DFT results

Task: estimate the r2SCAN+U result for Ni2O(BO3) [Pnma].
Answer: net magnetic moment 0.00 μB/atom

Q: What does r2SCAN+rVV10 give for C14H12Ag2N2O4 [C2/c]?
A: The mean electron effective mass is 4.30 m_e.

Task: estimate the r2SCAN result for LaZnSn2 intermetallic [P4/nmm].
Answer: quadrupole coupling size (Zn) 5.02 MHz and highest NQR line (Zn) 1.51 MHz

Q: What does HSE06+D3(BJ) give for Y4Bi2Se9 (yttrium bismuth selenide) [P-1] (on the lattice of Bi2Sb4Se9)?
A: The theoretical smallest direct gap is 2.338 eV and the hole mass (harmonic mean over directions) is 1.093 m_e.

Experimentally, unstrained YTaO4 (P2/c) has a band gap of 5.1 eV (powder, absorption edge and luminescence excitation).
Task: estimate the SOGGA result for YTaO4 (yttrium tantalum oxide) [P2/c] (on the lattice of LaTaO4).
Answer: theoretical band gap 3.98 eV

Q: What does r2SCAN with HSE06 band edges give for Na on Ga's site in beta-Ga2O3 [C2/m] (site 4i at 0.34 0 0.19) (remark: further charges may be stable)?
A: The emission width at 300 K (electron capture at charge -1) is 0.65 eV.

Q: What does r2SCAN+rVV10 give for PdGaS3 [Imm2]?
A: The net magnetic moment is 0.00 μB/atom.

Task: estimate the r2SCAN shifted to the HSE06 gap result for Sr2RhPuO6 [P21/c].
Answer: theoretical onset above band gap 0.02 eV, onset of direct absorption at 10 per μm 2.01 eV, direct absorption at 589 nm 17 per μm and efficiency of an ideal solar cell 0.5 μm thick by direct absorption 24.5 %